* Ir2PtNiSi4 (Amm2, No. 38): PET-OMat-S (machine-learned potential) volume 14 Å³/atom
* Cd4HgZnTe6 (P3m1, No. 156), +1% axial strain in the [0001] direction: DFT-r2SCAN volume 34 Å³/atom
* Na6Ti14N21 (P-3, No. 147): DFT-r2SCAN volume 11 Å³/atom
* Hf3PdAl3 (Cmcm): DFT-r2SCAN volume 18 Å³/atom
* Cu6In2BiSb (P-6m2, No. 187): DFT-PBEsol volume 18 Å³/atom
* W2Au10Zn3Pd (Amm2, No. 38), under biaxial strain of -1% in the (001) plane: DFT-PBEsol volume 16 Å³/atom
* TiPt5P (P4/mmm, No. 123): OFR2 volume 15 Å³/atom
* Na2CdGe2Se6 (Cc, No. 9): revPBE (remark: it relaxed far from the starting structure) volume 33 Å³/atom; vs measured: volume 27.11 Å³/atom (296 K, diffraction)